Simulation summary

PBEsol+DMFT predicts that 1T-niobium diselenide (NbSe2) has a coefficient of the T-linear term in the electronic heat capacity of 5.004 mJ/(mol K²). Measurements on NbSe2 (P63/mmc) find a Sommerfeld coefficient of 19.08 mJ/(mol K²) (from 0.6 to 10 K, by relaxation calorimetry, on a single crystal).
PBEsol+DMFT gives ReFe2Ni in P4/mmm (at 2.5 GPa) a coefficient of the T-linear term in the electronic heat capacity of 38.976 mJ/(mol K²).